Computed values

Task: estimate the r²SCAN result for La$_{2}$Ir$_{4}$AlSi$_{3}$ (P$\bar{4}$m2, no. 115).
Answer: imaginary part of the interband dielectric function at 3 eV 13 and imaginary part of the interband dielectric function at 5 eV 7.9

Task: estimate the r²SCAN result for Ti$_{6}$Os$_{7}$Al$_{16}$ (Fm$\bar{3}$m, no. 225).
Answer: avg. Bader charge (Ti) 1.27 e, avg. Bader charge (Os) -5.19 e and avg. Bader charge (Al) 1.80 e

Q: What does r²SCAN give for Sr$_{3}$Mg$_{2}$Cu$_{2}$As$_{4}$ (P$\bar{3}$m1, no. 164)?
A: The specific heat capacity at constant volume c$_{V}$ (T = 298 K) is 0.353 J/g·K.

Task: estimate the GGA-PBEsol result for CaTiO$_{3}$ (I4/m, no. 87).
Answer: cell volume per atom 14.1 A^3/atom
When CaTiO3 (Pnma) is measured, the volume is 11.17 Å³/atom (diffraction).

Task: estimate the GGA-PBEsol result for La$_{3}$EuPo$_{4}$ (Pm$\bar{3}$m, no. 221).
Answer: E$_{form}$ -1.29 eV/atom

Q: What does r²SCAN+rVV10 give for ZnGaAlSe$_{4}$ (I$\bar{4}$, no. 82)?
A: The magnetization M is 0.00 μB per atom.

Q: What does r²SCAN+rVV10 give for C$_{15}$H$_{20}$ClNO$_{3}$ (P$\bar{1}$, no. 2)?
A: The m$_{e}$* (8° from [111]) is 3.9 m₀ and the m$_{e}$* (20° from [100]) is 15 m₀.

Q: What does r²SCAN+rVV10 give for a film of HfSi$_{2}$(010) [Cmcm] on V$_{2}$AlC(0001) [P6$_{3}$/mmc]?
A: The ideal work of separation is 5.44 J/m2, the shortest interatomic distance across the interface is 2.47 angstrom and the work function of HfSi$_{2}$ minus that of V$_{2}$AlC is 0.471 eV.

Q: What does r²SCAN give for YMgCuIn (F-43m)?
A: The cell volume per atom is 21.1 A^3/atom.

Task: estimate the PET-OMat-S (machine-learned potential) result for ScAgGa (P$\bar{6}$m2, no. 187) (remark: without LO-TO splitting).
Answer: highest-frequency Γ mode without LO–TO splitting 203 1/cm

Q: What does r²SCAN with HSE06 band edges give for AlN(000$\bar{1}$) with a PdCu overlayer (remark: this method failed its lab check)?
A: The φ$_{Bn}$ is 4.09 eV and the φ$_{Bp}$ is 1.51 eV.

Q: What does r²SCAN give for Hf$_{6}$PdGa$_{2}$ (P$\bar{6}$2m, no. 189)?
A: The EFG V$_{zz}$ (Pd) is 20.4 ×10²¹ V/m², the asymmetry parameter η of the Pd EFG tensor is 0.00, the magnitude of the Pd quadrupole coupling constant is 325 MHz, the highest nuclear quadrupole resonance frequency of palladium is 97.6 MHz, the EFG V$_{zz}$ (Ga) is 9.84 ×10²¹ V/m² and the asymmetry parameter η of the Ga EFG tensor is 0.00.